Q: What does r2SCAN meta-GGA give for O3PbTc in Fd-3m, no. 227?
A: The heat of formation is -1.5 eV/atom.

Task: estimate the SevenNet-l3i5 (machine-learned potential) result for La5O12Ta2 in C2/m, no. 12.
Answer: average volume per atom 16 Å3/atom

Measurements on Mg2Pt (I4/mcm) find a formation enthalpy of -195.6 kJ/mol (powder, 298 K, solution calorimetry in tin).
Task: estimate the BEEF-vdW result for Mg2Pt in I4/mcm, no. 140.
Answer: heat of formation -0.7 eV/atom

Q: What does r2SCAN meta-GGA give for β-Ag2Te in P21/c?
A: The average volume of silver atoms by Bader partitioning is 19.5 Å^3 and the average volume of tellurium atoms by Bader partitioning is 30.2 Å^3.

Q: What does r2SCAN+rVV10 give for BCaFe in P4/nmm, no. 129?
A: The Im ε_inter at ħω = 3 eV is 6.2 and the Im ε_inter at ħω = 5 eV is 4.8.

Task: estimate the HSE06 with spin–orbit coupling result for Cu2CdGeTe2S2 in C2.
Answer: Seebeck coefficient at zero doping and 600 K with 1/τ(E) ∝ DOS(E) -792 μV/K and Seebeck coefficient at zero doping and 900 K with 1/τ(E) ∝ DOS(E) -529 μV/K

Q: What does r2SCAN meta-GGA give for AlIn4N5 in Imm2, no. 44?
A: The lowest zone-center optical phonon frequency (negative if imaginary) is 80.06 1/cm.

Q: What does SevenNet-0+D3(BJ) (machine-learned potential) give for CuO3Si in Pmma, no. 51 (-0.5% (001) biaxial strain) (remark: not the ground state)?
A: The lowest zone-center optical phonon frequency (negative if imaginary) is 56.93 1/cm.